Calculated properties

| Compound | Symmetry | System | expt. | Functional | Remark | Result |
|---|---|---|---|---|---|---|
| GaN, doped with 10^16.4 cm⁻³ Mg, grown at 1000 °C with anion share 1 and 10^0 bar of hydrogen, annealed at 1000 °C | - | - | - | VASP (PBEsol) | hydrogen from H2 or its compound with the anion, whichever gives it the lower chemical potential | acceptor level 0.218 eV |
| Al₂MgTe₄ | I4̄2m, #121 | - | - | r2SCAN+rVV10 | - | energy of formation -0.67 eV/atom |
| RhO2 | P42/mnm | - | - | r²SCAN | - | share of sunlight that a flat surface absorbs 64 %; transmittance of daylight through a film 200 nm thick 2 % |
| gamma-O₈P₂Zn₃ | - | +2% [010] uniaxial strain | - | HSE06@PBE | - | calculated band gap 5.68 eV |
| stannous phosphate | P2₁/c, #14 | - | - | r2SCAN+rVV10 | - | energy of formation -1.99 eV/atom |
| La2Pd2Pb | P4/mbm | - | - | r²SCAN | - | energy of formation -0.91 eV/atom |
| Ca₂H₂Te | I4/mmm, #139 | - | - | r2SCAN+rVV10 | - | density 3.73 g/cm³; cohesive energy 3.50 eV/atom |
| TiTaC | P3m1 | - | - | PET-OMat-S (machine-learned potential) | doubtful: the cell is unstable against strain in DFT | shear modulus (Hill average) 83.23 GPa; Young's modulus (Hill average) 216.7 GPa; elastic constant C11 375.2 GPa; elastic constant C12 90.15 GPa; elastic constant C13 87.03 GPa; elastic constant C33 362.9 GPa |
| BiPd₃ | Pmma, #51 | - | - | r²SCAN | - | density 12.69 g/cm³; energy above competing phases -5 meV/atom; cohesive energy 3.89 eV/atom; states at Fermi level 0.43 per eV per atom |
| In₂Li₃ | R3̄m, #166 | - | volume 19.18 Å³/atom (diffraction) | GGA-PBE | - | volume 19.1 Å³/atom |
| palladium | - | +0.75% (001) biaxial strain | unstrained Pd (Fm-3m): volume 14.71 Å³/atom (diffraction) | PET-OMat-S (machine-learned potential) | - | volume 15.4 Å³/atom |
| 1T-titanium diselenide | - | ultrathin sheet, layer count 2 | - | optB88-vdW | - | cleavage energy 0.42 J/m2 |
| Pb3SiO5 | R3 | - | - | HSE06 | - | calculated least direct gap 3.01 eV |
| B₂GdIr₃ | P6/mmm, #191 | - | - | r²SCAN | - | density 15.55 g/cm³; cohesive energy 7.03 eV/atom; states at Fermi level 0.36 per eV per atom |
| alpha-zirconium nitride chloride | - | - | ZrNCl (R-3m): band gap 2.5 eV | DD-r2SCANH with spin-orbit coupling | - | calculated band gap 3.58 eV |
| AgAl₃ | P4/mmm, #123 | - | - | GGA-PBEsol | - | volume 16.3 Å³/atom |
| hexagonal diamond Sn | P63/mmc | - | Sn (I41/amd): Poisson's ratio 0.34 (polycrystal, rolled), Knoop hardness 7.2 kgf/mm² (polycrystal, 25 g load), longitudinal speed of sound 3.32 km/s (298 K), transverse speed of sound 1.67 km/s (293 K, isotropic solid), Debye temperature 200 K (calorimetric, limit T to 0 K) | GGA-PBEsol | - | elastic constant C44 18.53 GPa; Poisson's ratio (Hill average) 0.272; Vickers hardness (empirical estimate) 3.436 GPa; longitudinal speed of sound in a polycrystal 3.583 km/s; transverse speed of sound in a polycrystal 2.005 km/s; elastic Debye temperature 203.5 K |
| BrF₅Ge | C2/c, #15 | - | - | r2SCAN+rVV10 | - | field gradient Vzz at Br 177.89 10²¹ V/m²; asymmetry η of the gradient at Br 0.01; quadrupole resonance frequency of ⁷⁹Br 663.92 MHz; quadrupole coupling of ⁷⁹Br 1327.8 MHz |
| MnTcO3 | R3c | - | - | r2SCAN+U | - | energy above competing phases 15 meV/atom |
| Bi₂GaNaRb₂ | Ibam, #72 | - | - | r2SCAN+rVV10 | - | density 5.24 g/cm³; energy above competing phases -22 meV/atom; cohesive energy 2.29 eV/atom |
| fcc titanium | - | -0.8% (111) biaxial strain | unstrained Ti (P63/mmc): volume 17.66 Å³/atom (diffraction) | PET-OMAD-S (machine-learned potential) | - | volume 16.5 Å³/atom |
| LiNb₂S₄ | R3̄m, #166 | - | - | r2SCAN+rVV10 | - | energy of formation -1.40 eV/atom |
| Ni₃Si₃Ta₄V₂ | Amm2, #38 | - | - | r²SCAN | - | energy of formation -0.55 eV/atom |
| discandium carbide | R3̄m, #166 | using the Y₂C cell parameters | - | LDA (VWN) | - | density of states within about 0.2 eV of the Fermi level 1.322 states/eV per atom; mean Fermi velocity 1.859 10⁵ m/s |
| CdF₆Hg₂Pb | P4/nmm, #129 | - | - | G₀W₀@r2SCAN (with r2SCAN's spin-orbit coupling added) | - | calculated least direct gap by G0W0 with spin-orbit coupling 4.79 eV; calculated excess of the least direct gap over the band gap by G0W0 with spin-orbit coupling 0.78 eV |
| B₁₂CGe₂ | Cm, #8 | - | - | MACE-MPA-0 (machine-learned potential) | - | shear modulus (Hill average) 69.60 GPa; Young's modulus (Hill average) 177.2 GPa; highest zone-centre vibration of the computed cell 1148 cm⁻¹; Poisson's ratio (Hill average) 0.273; longitudinal speed of sound in a polycrystal 8.116 km/s; transverse speed of sound in a polycrystal 4.534 km/s |
| monoclinic calcium ferrate(IV) | - | - | ordered moment 3.5 μB (for Fe, the larger of two sites' moments, by neutron diffraction) | PBE0 | - | largest atomic moment 3.86 μB; magnetisation 0.00 T |
| LaPd (211) | Pm3̄m, #221 | - | - | GGA-PBE | - | work function 2.81 eV |
| AlBi₂Na₃ | Ibam, #72 | - | - | r2SCAN+rVV10 | - | net moment 0.00 μB/atom |
| CsF₅Tl₄ | P1̄, #2 | - | - | HSE06 | - | calculated band gap 4.08 eV |
| sodium plumbate | C2/m, #12 | - | - | r²SCAN | - | Fröhlich coupling α of the electrons 1.42; binding of the electrons' large polaron 83.8 meV; Fröhlich coupling α of the holes 6.51; mean energy of the longitudinal polar phonons 58 meV; electronic permittivity behind the polarons 3.99; static permittivity behind the polarons 10.9 |
| CGdI | C2/m, #12 | - | - | r2SCAN+rVV10 | - | density 6.52 g/cm³; energy above competing phases -35 meV/atom; cohesive energy 5.52 eV/atom; states at Fermi level 0.21 per eV per atom |